DFT results

Compound; Space group; Functional; Pressure coefficient of the highest-frequency mode [cm-1/GPa]; Mode gamma of the highest-energy phonon; Minimum mode Grüneisen parameter γ_min (ω ≥ 50 cm-1); Bulk modulus [GPa]; observed
Cd2OS; I-42d; r²SCAN; 8.9; 1.67; -2.8; 81; -
pyrochlore holmium titanate; -; r²SCAN; 4.7; 1.24; -0.02; 210; bulk modulus = 193.5 GPa (single crystal, resonant ultrasound spectroscopy)